Simulation summary

Rb2ZrCl4F2 (C2/m) was studied in r2SCAN+rVV10, where its effective mass of electrons equals 3.00 m0.

Na₁₆In₄SiTe₁₂ (#197) was studied in HSE06, where its E_form equals -0.8 eV per atom.

Fr₂TlBr₄ (#139) was studied in r2SCAN+rVV10, where its N(E_F) equals 0.13 per eV per atom.

BaAu₂GeSe₄ (#23) was studied in r2SCAN+rVV10, where its Bader volume averaged over Ba sites equals 28.7 Å3, its Bader volume averaged over Au sites equals 27.1 Å3, its Bader volume averaged over Ge sites equals 15.3 Å3 and its Bader volume averaged over Se sites equals 30.4 Å3.

Within r2SCAN with HSE06 band edges, a Ho dopant on a La site (HoLa) in monoclinic La₂Ti₂O₇ (site 2a at 0.28 0.1 0.61, in the growth that favours it most) (remark: further charges may be stable) is found to have a defect formation energy E^f for a mid-gap Fermi level of 0.30 eV.

Within r2SCAN, the Cu₂Se₃ (130) surface (#43) (Cu-terminated, with Se beneath) is found to have a workfunction of 5.3 eV.

Within r2SCAN+rVV10, Tl₉GdTe₆ (#87) is found to have a conduction-band effective mass parallel to the ab plane of 0.28 m0 and a m_e* along c of 0.15 m0.

diamond-cubic Ge (#227) (at 3 GPa) was studied in Tersoff (force field), where its average volume per atom equals 22 Å^3/atom. In experiments on Ge (Fd-3m) at ambient pressure, the volume is 22.64 Å³/atom (298 K, diffraction).

FePdCu (#11) was studied in r2SCAN, where its average volume per atom equals 13 Å^3/atom.

Sr₂SiO₄ (#62) was studied in r2SCAN, where its compression modulus equals 82 GPa.

cubic BAs (#216) was studied in revPBE+D3, where its calculated minimum vertical gap between the valence and conduction bands equals 3.31 eV. When it is measured, the smallest direct gap is 4.12 eV (zinc blende, 300 K, spectroscopic ellipsometry).

Within r2SCAN+U, MgCo₅(P₂O₇)₄ (#2) is found to have an elastic constant C44 of 31.0 GPa, an elastic constant C55 of 19.8 GPa, an elastic constant C66 of 28.4 GPa, an elastic constant C14 of -8.7 GPa, an elastic constant C15 of 4.7 GPa and an elastic constant C16 of 5.7 GPa.

GaAl₆BN₈ (#216) was studied in PET-MAD-S 1.6 (machine-learned potential), where its Vickers hardness predicted by an empirical model equals 20.38 GPa, its longitudinal wave velocity of the polycrystalline aggregate equals 10.28 km/s, its transverse sound velocity v_t of the polycrystalline aggregate equals 6.050 km/s and its Debye temperature from elastic constants equals 927.2 K.

the ErAl₂Ge₂ (0001) surface (#164) (Al-terminated, with Ge beneath) was studied in r2SCAN, where its half the trace of the surface stress tensor (tensile positive) equals 2.2 N/m.

Within PET-MAD-S 1.6 (machine-learned potential), MgLaZnIn₂ (#119) is found to have an E_form of -0.4 eV per atom.

Within r2SCAN+rVV10, Rb₄Y₃USe₈ (#166) is found to have an E_form of -1.9 eV per atom.

CsNiBr₃ (#194) was studied in r2SCAN+U+rVV10 shifted to the HSE06 gap, where its n_∞ equals 1.89, its optical permittivity ε_opt equals 3.57, its refractive index at 589 nm equals 1.94, its long-wavelength birefringence equals 0.028, its birefringence value (Δn) at λ = 589 nm equals 0.032 and its Abbe number equals 24.

Within r2SCAN, Ni₂SnBi (#59) is found to have an absorptive part of the interband relative permittivity at 0.5 eV of 92, an absorptive part of the interband relative permittivity at 0.75 eV of 49, an absorptive part of the interband relative permittivity at 1 eV of 33, an absorptive part of the interband relative permittivity at 1.25 eV of 24, an absorptive part of the interband relative permittivity at 1.5 eV of 22 and an absorptive part of the interband relative permittivity at 2 eV of 15.

A Cl dopant on an O site (ClO) in C₆H₇BrO₃ (#19) was studied in DD-RSH-CAM, where its (0/+) charge transition level above the VBM equals 2.21 eV, its (0/+) charge transition level below the CBM equals 5.09 eV, its (−/0) charge transition level above the VBM equals 3.47 eV and its (−/0) charge transition level below the CBM equals 3.83 eV.

Within r2SCAN+SOC, ScHfCo2 (Fm-3m) is found to have a m_orb(Sc) for M ∥ a of -0.016 Bohr magnetons, a m_orb(Hf) for M ∥ a of -0.006 Bohr magnetons and a m_orb(Co) for M ∥ a of 0.047 Bohr magnetons.

CsRb₂LaI₆ (#146) was studied in r2SCAN+rVV10, where its average volume per atom equals 54 Å^3/atom.

Within HSE06, monoclinic RbYW₂O₈ is found to have a calculated band gap of 5.2 eV.

Within HSE06, an In dopant on a Hf site (InHf) in HfO₂ (#29) (remark: some electrons of In_Hf(-3) may be the host's own; the host may rearrange around In_Hf(-3); shallow levels aren't counted) is found to have a lowest stable charge state of -3 e.

Mg₂Pd₃Au₄ (#12) was studied in r2SCAN, where its nearest-neighbour bond length d(Mg–Au) equals 2.75 Å and its nearest-neighbour bond length d(Mg–Pd) equals 2.76 Å.

Within HSE06, a neutral Se vacancy (VSe) (next to 3 Cd and 3 Mg) in MgCd₂Sn₂Se₅ (#8) (30-atom cell, from the pure elements) (remark: doubtful: it includes the strain energy of another functional's geometry) is found to have an E_form of 2.7 eV.

A Ba dopant on a Cs site (BaCs) (site 1 of 2) in Cs₃ReO₄ (#121) (1 in 12) was studied in rSCAN, where its total spin magnetic moment of the cell equals 1 Bohr magnetons and its maximum site-projected spin moment equals 0.367 Bohr magnetons.

Within r2SCAN, LiVO₃ (#161) is found to have a compression modulus of 107 GPa.

Within r2SCAN with HSE06 band edges, a Zr dopant on an Y site (ZrY) in CaFe2O4-type SrY₂O₄ (site 4c at 0.08 0.25 0.89, in the growth that favours it most) (remark: further charges may be stable) is found to have a defect formation energy E^f for a mid-gap Fermi level of -1.41 eV.

Within r2SCAN, ZrAl₈C₇ (#166) is found to have an onset of interband transitions of 1.33 eV, a solar-weighted absorptance of an optically thick sample of 71 %, a light transmittance τ_v of a 10 nm layer of 53 %, an energy width ΔE of the hyperbolic window of 0.00 eV and an avg. Im ε_inter for λ from 800 to 2500 nm of 0.73.

Within r2SCAN+rVV10, a Cd dopant on an In site (CdIn) in InAsS₄ (#82) (1 in 5) (remark: doubtful: the moment doesn't fit the electron count, so bands are partly filled on this k-mesh) is found to have a total spin magnetic moment of the cell of 0.703 Bohr magnetons and a maximum site-projected spin moment of 0.061 Bohr magnetons.

Within r2SCAN+rVV10, C₁₂H₈Hg₂I₄N₆ (#2) is found to have a Bader volume averaged over Hg sites of 24.8 Å3, a Bader volume averaged over C sites of 9.6 Å3, a Bader volume averaged over N sites of 13.5 Å3, a Bader volume averaged over H sites of 6.5 Å3 and a Bader volume averaged over I sites of 48.1 Å3.

Within r2SCAN+rVV10, an amorphous solid of 50.0% C, 50.0% Si by atoms, at 2.86 g/cm³ (remark: a learned potential made the glass; this method failed its lab check; its conductivities tend to be low) is found to have a κ_AF at 600 K of 1.81 W/m-K.